Compound	Space group	Case	Method	Remark	Result	measured
orthorhombic Na2GeBr4	#55	-	r2SCAN+rVV10	-	electron effective mass along the c axis 0.28 mₑ; electron effective mass m_e* along the a direction 0.95 mₑ; electron effective mass along b 2.3 mₑ	-
CuB2S4O16	P-1	(-111) surface, ending in 2 O over B	DFT-r2SCAN	-	magnetic moment within the atomic spheres of the uppermost Cu atoms 0.71 μB	-
monoclinic ordered CdGa0.5Al0.5	#12	-	DFT-r2SCAN	-	frequency of the lowest Γ-point optical mode (negative values denote imaginary frequencies) 33.50 1/cm	-
tetragonal CaMgNiGe2	#119	-	DFT-r2SCAN	-	plasma frequency 4.08 eV; Fermi velocity v_F (rms) 5.69 ×10⁵ m/s; ρ·λ 17.5 ×10⁻¹⁶ Ω m²; min. plasma freq. 3.75 eV; max. plasma freq. 4.24 eV; ρ_0λ along the best axis 16.5 ×10⁻¹⁶ Ω m²	-
BaSrCdSb2	Cmc21	-	MACE-MPA-0 (machine-learned potential)	without LO-TO splitting	top zone-centre optical mode 140 1/cm	-
trigonal La2MoO6	#165	-	DFT-HSE06	-	calculated band-gap energy 3.49 eV	La2MoO6 (I-42m): band gap 3.65 eV (powder, absorption edge from reflection spectrum)
defect chalcopyrite zinc aluminum selenide	-	H_i center, in the growth that favours it most	r2SCAN with HSE06 band edges	-	defect formation energy at the valence band maximum (q = +1) 0.01 eV; defect formation energy at the valence band maximum (q = 0) 2.78 eV; defect formation energy at the valence band maximum (q = -1) 3.80 eV	-
Ba2LaUO6	R-3	-	r2SCAN+U	-	net magnetization 0.00 μB/atom	-